First-principles data

BaNi5Sb2 [Immm] was studied in DFT (r2SCAN), where its energy above hull equals 237 meV/atom, its cohesive energy equals 3.94 eV/atom, its states at Fermi level equals 0.88 per eV per atom, its unenhanced Sommerfeld coefficient equals 16.56 mJ/(mol K²), its density equals 8.05 g/cm³ and its formation energy with spin-orbit coupling equals -0.138 eV/atom.
Within DFT (r2SCAN), SrZn$_{2}$Ge$_{2}$ [C2/m, no. 12] is found to have an energy above hull of 0.0 meV/atom, a cohesive energy of 2.92 eV/atom, a states at Fermi level of 0.09 per eV per atom, an unenhanced Sommerfeld coefficient of 1.10 mJ/(mol K²) and a density of 5.97 g/cm³.
Y$_{2}$Au$_{4}$ZnIn [P4/mmm, no. 123] was studied in DFT (r2SCAN), where its energy above hull equals 41 meV/atom, its cohesive energy equals 3.94 eV/atom, its states at Fermi level equals 0.45 per eV per atom, its unenhanced Sommerfeld coefficient equals 8.48 mJ/(mol K²), its density equals 11.74 g/cm³ and its formation energy with spin-orbit coupling equals -0.718 eV/atom.
Within DFT (r2SCAN), Sc14HfIn [P4/mmm] is found to have an energy above hull of 92 meV/atom, a cohesive energy of 4.08 eV/atom, a states at Fermi level of 1.26 per eV per atom, an unenhanced Sommerfeld coefficient of 47.4 mJ/(mol K²), a density of 3.91 g/cm³ and a formation energy with spin-orbit coupling of -0.005 eV/atom.
Sc$_{7}$Sn$_{3}$C$_{2}$ [Cmmm, no. 65] was studied in DFT (r2SCAN), where its energy above hull equals 41 meV/atom, its cohesive energy equals 5.27 eV/atom, its states at Fermi level equals 0.42 per eV per atom, its unenhanced Sommerfeld coefficient equals 11.9 mJ/(mol K²), its density equals 4.97 g/cm³ and its formation energy with spin-orbit coupling equals -0.832 eV/atom.
Within DFT (r2SCAN), La$_{2}$Rh$_{3}$Ge$_{5}$ [Ibam, no. 72] is found to have an energy above hull of 0.0 meV/atom, a cohesive energy of 5.25 eV/atom, a states at Fermi level of 0.46 per eV per atom, an unenhanced Sommerfeld coefficient of 10.8 mJ/(mol K²) and a density of 8.36 g/cm³. Experimentally, it has a Sommerfeld coefficient of 20 mJ/(mol K²) (roughly, by relaxation calorimetry, on a polycrystal).
SrNb$_{6}$Sn$_{6}$ [P6/mmm, no. 191] was studied in DFT (r2SCAN), where its energy above hull equals 29 meV/atom, its cohesive energy equals 4.87 eV/atom, its states at Fermi level equals 0.45 per eV per atom, its unenhanced Sommerfeld coefficient equals 13.7 mJ/(mol K²), its density equals 7.90 g/cm³ and its formation energy with spin-orbit coupling equals -0.261 eV/atom.
KBeTiS$_{3}$ [Cmcm, no. 63] was studied in DFT (r2SCAN), where its energy above hull equals 32 meV/atom, its cohesive energy equals 4.49 eV/atom, its states at Fermi level equals 0.10 per eV per atom, its unenhanced Sommerfeld coefficient equals 1.44 mJ/(mol K²) and its density equals 2.63 g/cm³.
CdFeTeO$_{6}$ [P4$_{2}$nm, no. 102] was studied in r2SCAN+U, where its energy above hull equals 141 meV/atom, its states at Fermi level equals 0.27 per eV per atom, its unenhanced Sommerfeld coefficient equals 5.67 mJ/(mol K²), its density equals 6.11 g/cm³ and its formation energy with spin-orbit coupling equals -1.208 eV/atom.
La$_{3}$SnO [Pm$\bar{3}$m, no. 221] was studied in r2SCAN+rVV10, where its energy above hull equals 0.0 meV/atom, its cohesive energy equals 5.52 eV/atom, its states at Fermi level equals 0.89 per eV per atom, its unenhanced Sommerfeld coefficient equals 10.55 mJ/(mol K²), its density equals 7.17 g/cm³ and its formation energy with spin-orbit coupling equals -1.724 eV/atom.
V$_{2}$RuN [R3m, no. 160] was studied in DFT (r2SCAN), where its energy above hull equals 58 meV/atom, its cohesive energy equals 5.90 eV/atom, its states at Fermi level equals 0.52 per eV per atom, its unenhanced Sommerfeld coefficient equals 4.84 mJ/(mol K²) and its density equals 8.11 g/cm³.
Within DFT (r2SCAN), Ca2ZrRh4As3 [P-4m2] is found to have an energy above hull of 67 meV/atom, a cohesive energy of 4.96 eV/atom, a states at Fermi level of 0.42 per eV per atom, an unenhanced Sommerfeld coefficient of 9.9 mJ/(mol K²) and a density of 7.32 g/cm³.